crystal, symmetry, theory, mean atomic volume [Å^3/atom], experiment
ZrTaB2N, "R3m, No. 160", r2SCAN, 10.3, -
epsilon-Ti2N, -, PBEsol, 12.0, volume 12.37 Å³/atom (diffraction)